Simulation summary

When CuMnO2 (C2/m) is measured, the ordered moment is 3.03 μB (for Mn, 4 K, neutron powder diffraction). CuMnO2 (C2/m) was studied in r2SCAN+U, where its spin moment per Mn atom equals 3.38 μB. In the lab, MnPtSn (F-43m) shows an ordered moment of 3.52 μB (cubic half-Heusler, for Mn, 2 K, powder neutron diffraction). Within r2SCAN0, half-Heusler MnPtSn (F-43m) is found to have a spin moment per Mn atom of 4.43 μB. Experiment gives MnPt (P4/mmm) an ordered moment of 4.3 μB (for Mn, at room temperature). L10 MnPt was studied in r2SCAN, where its spin moment per Mn atom equals 4.10 μB.